Calculated properties

r2SCAN run on orthorhombic YSc₂RhGa₃Ge₂ (Amm2, no. 38) finished: intensity reflection coefficient at 450 nm = 55 %, intensity reflection coefficient at 550 nm = 49 %, intensity reflection coefficient at 633 nm = 50 %, intensity reflection coefficient at 650 nm = 51 %
r2SCAN+SOC run on tetragonal W₂CrRh₉ (P4/mmm, no. 123) finished: MAE density = 0.68 MJ/m³, magnetocrystalline anisotropy energy = 0.71 meV per magnetic atom, spin contribution to the magnetization = 0.18 T
PBEsol+DMFT at 600 K with a fixed double counting, paramagnetic run on L21 Co₂FeGa, double counting: fixed, kelvin: 600 finished: paramagnetic DMFT band gap = 0.0 eV, long-lived local magnetic moment (DMFT) = 2.60 μ_B, instantaneous on-site magnetic moment m_inst (DMFT) = 2.8 μ_B; vs measured: Co2FeGa (Fm-3m): band gap = 0 eV (metallic, no gap)
r2SCAN run on monoclinic Ti₄CN (P2₁/c, no. 14) finished: V/N = 12.7 Å³/atom
r2SCAN run on GaF3 (Cmcm) finished: bulk modulus = 48 GPa; vs measured: GaF3 (R-3c): bulk modulus = 28 GPa (powder, angle-dispersive X-ray diffraction up to 10 GPa)
r2SCAN run on La3Al2Si2 (Immm) finished: NN Al–Si separation = 2.50 angstrom, NN La–Si separation = 3.21 angstrom, NN La–Al separation = 3.25 angstrom
r2SCAN+rVV10 run on trigonal CaIr₂P₂ (101̄0) covered by hexagonal Ho (101̄1) finished: minimum distance across the interface d_min = 2.65 angstrom, interfacial dipole shift = -0.09 eV
r2SCAN run on tetragonal Ba₂RhO₃F (P4/nmm, no. 129) finished: bulk/shear modulus ratio = 2.26, longitudinal elastic wave velocity (v_l) = 4.85 km s⁻¹, v_t = 2.56 km s⁻¹, mean acoustic wave velocity = 2.86 km s⁻¹, Debye temperature θ_D = 337 K, κ_min = 0.87 W m-1 K-1